DFT results

Crystal, Symmetry, Case, Method, Volume per atom [Å3/atom], measured
Zn₂CrTa₂O₈, #15, -, r²SCAN+U, 11.4, -
Sr₂RhGa₆, #164, -, DFT (r2SCAN), 20.3, -
stannite Ag₂ZnGeSe₄, -, -, rev-vdW-DF2, 25.6, -
Bi3SbTe6, R3m, -, r²SCAN+rVV10, 34.6, -
Sn2Sb2O4ICl, Amm2, -, DFT (r2SCAN), 20.3, -
Mg₂Pd₃Sb, #164, +1.2% biaxial strain in the (0001) plane, PET-MAD-S 1.6 (machine-learned potential), 16.9, -
Cr₃Mo₃Si₂, #148, -1% uniaxial strain along [1-100], DFT (PBEsol), 12.8, -
Rb₅AgP₂, #194, -, r²SCAN+rVV10, 35.9, -
Li₂NbO₃, #12, -, DFT (r2SCAN), 9.5, -
In₂AlF₉, #150, -, DFT (r2SCAN), 15.4, -
Li4CoSnO6, C2, -, r²SCAN+U, 9.0, -
Sc₃Zr₅Ti, #189, -, DFT (PBEsol), 21.5, -
Li3Al3SbAsTe2Br2, Pmm2, -, r²SCAN+rVV10, 26.6, -
wurtzite indium phosphide, -, -1.6% uniaxial strain along [11-20], GFN1-xTB (tight binding), 26.5, unstrained InP (F-43m): volume 25.41 Å³/atom (diffraction)
WVS₃Se, #156, +1.5% biaxial strain in the (0001) plane, rVV10, 19.3, -
Mg₂SnGeP₄, #82, -, r²SCAN+rVV10, 23.3, -
YbZn₂(PO₄)₂, #2, -, DFT (r2SCAN), 12.8, -
Hf3TaN2, Cmcm, -, DFT (r2SCAN), 14.8, -
MnCoNi₄, #25, at 20 GPa, DFT (r2SCAN), 10.2, -
Sc2Pd6Ga, R-3m, -, DFT (r2SCAN), 16.8, -
YPtGe, #44, -, DFT (r2SCAN), 19.4, -
Sn₂Si₃C₄Ge, #44, -, SevenNet-0 (machine-learned potential), 14.3, -
NaMn₇Ir₆As, #129, -, DFT (r2SCAN), 14.7, -
Zr2WSe7, P21/m, -, r²SCAN+rVV10, 22.2, -